Band gap: theory against experiment

### YbVO4 (I41/amd)
| source | value | notes |
|---|---|---|
| measured | 3.79 eV | optical gap, at an unstated temperature, by optical absorption, on a single crystal |
| GGA-PBE | 0.00 eV | calculated |
| HSE06+D3 | 4.62 eV | calculated |
| HSEsol | 4.57 eV | calculated |
| DFT-LDA | 0.00 eV | calculated |
| HSE | 4.49 eV | calculated |
| PBE0 | 5.33 eV | calculated |
| GGA-PBEsol | 0.00 eV | calculated |
| r²SCAN | 0.97 eV | calculated |

### TeI (C2/m)
| source | value | notes |
|---|---|---|
| measured | 0.78 eV | β, single crystal, thermal gap from conductivity, electrical conductivity vs temperature |
| HSE | 0.87 eV | calculated |
| r2SCAN+D4 | 0.64 eV | calculated |
| r2SCAN+rVV10 | 0.55 eV | calculated |

### L12 Pt3In (Pm-3m)
| source | value | notes |
|---|---|---|
| measured | 0 eV | Cu3Au type, a metal, no gap |
| vdW-DF-C09 | 0.00 eV | calculated |
| GGA-PBE | 0.00 eV | calculated |
| DFT-LDA | 0.00 eV | calculated |
| GGA-PBEsol | 0.00 eV | calculated |
| BEEF-vdW | 0.00 eV | calculated |
| vdW-DF3-opt1 | 0.00 eV | calculated |
| TM | 0.00 eV | calculated |
| optB86b-vdW | 0.00 eV | calculated |

### UO3 (Pm-3m)
| source | value | notes |
|---|---|---|
| measured | 2.17 eV | experimental value quoted from Idriss |
| r2SCAN+rVV10 | 1.84 eV | calculated |
| GGA-PBEsol | 1.65 eV | calculated |
| DD-r2SCANH | 3.56 eV | calculated |
| MGGAC | 1.68 eV | calculated |
| r2SCAN+U | 2.13 eV | calculated |
| DFT-LDA | 1.64 eV | calculated |
| HSE | 3.24 eV | calculated |
| r²SCAN | 1.84 eV | calculated |

### ScN (Fm-3m)
| source | value | notes |
|---|---|---|
| measured | 0.9 eV | - |
| DFT-LDA | 0.00 eV | calculated |
| WC | 0.00 eV | calculated |
| rSCAN | 0.22 eV | calculated |
| r²SCAN | 0.33 eV | calculated |

### α-SnWO4
| source | value | notes |
|---|---|---|
| measured | 1.7 eV | α, approximate |
| GW (G₀W₀@HSE06) | 2.77 eV | calculated |
| PBE0 | 2.84 eV | calculated |
| GGA-PBEsol | 0.86 eV | calculated |
| GW (G₀W₀@r2SCAN) | 2.60 eV | calculated |
| DFT-LDA | 0.79 eV | calculated |
| GGA-PBE | 1.15 eV | calculated |
| HSE | 2.11 eV | calculated |
| r²SCAN | 1.54 eV | calculated |

### C15 LaPt2 (Fd-3m)
| source | value | notes |
|---|---|---|
| measured | 0 eV | a metal, no gap |
| r2SCAN+rVV10 | 0.00 eV | calculated |
| DFT-LDA | 0.00 eV | calculated |
| optB88-vdW | 0.00 eV | calculated |
| GGA-PBEsol | 0.00 eV | calculated |
| HSE | 0.00 eV | calculated |
| r²SCAN | 0.00 eV | calculated |
| PW91 | 0.00 eV | calculated |
| GGA-PBE | 0.00 eV | calculated |

### rhombohedral Se (R-3)
| source | value | notes |
|---|---|---|
| measured | 1.9 eV | rhombohedral (Se6 rings) |
| LDA (VWN) | 1.35 eV | calculated |
| DD-r2SCANH | 2.30 eV | calculated |
| rVV10 | 0.93 eV | calculated |
| DFT-LDA | 0.66 eV | calculated |
| GLLB-SC | 2.62 eV | calculated |
| PBEsol+D3+SOC | 1.38 eV | calculated |
| vdW-DF3-opt2 | 0.94 eV | calculated |
| rSCAN | 1.74 eV | calculated |

### LaCu2Si2 (I4/mmm)
| source | value | notes |
|---|---|---|
| measured | 0 eV | ThCr2Si2 type, a metal, no gap |
| GGA-PBEsol | 0.00 eV | calculated |
| PBE+SOC | 0.00 eV | calculated |
| WC | 0.00 eV | calculated |
| GGA-PBE | 0.00 eV | calculated |
| r²SCAN | 0.00 eV | calculated |
| MS2 | 0.00 eV | calculated |
| rSCAN | 0.00 eV | calculated |
| PW91 | 0.00 eV | calculated |

### AgIO3 (Pca21)
| source | value | notes |
|---|---|---|
| measured | 3.4 eV | approximate value |
| GGA-PBE | 2.30 eV | calculated |
| HSE | 4.07 eV | calculated |
| PBEsol-1/2, on the r2SCAN+rVV10 structure | 3.73 eV | calculated |
| r2SCAN+rVV10, corrected for spin-orbit coupling | 2.62 eV | calculated |
| optB88-vdW | 2.23 eV | calculated |
| HSE06, on the r2SCAN+rVV10 structure | 3.82 eV | calculated |
| r2SCANh | 3.67 eV | calculated |
| DFT-LDA | 2.10 eV | calculated |

### L12 Cu3Au (Pm-3m)
| source | value | notes |
|---|---|---|
| measured | 0 eV | a metal, no gap |
| rev-vdW-DF2 | 0.00 eV | calculated |
| GGA-PBE | 0.00 eV | calculated |
| AM05 | 0.00 eV | calculated |
| HSE | 0.00 eV | calculated |
| GGA-PBEsol | 0.00 eV | calculated |
| LDA (VWN) | 0.00 eV | calculated |
| DFT-LDA | 0.00 eV | calculated |
| vdW-DF3-opt2 | 0.00 eV | calculated |

### Cu2WS4 (I-42m)
| source | value | notes |
|---|---|---|
| measured | 2.1 eV | powder, diffuse reflectance |
| HSE | 2.50 eV | calculated |
| GGA-PBE | 1.55 eV | calculated |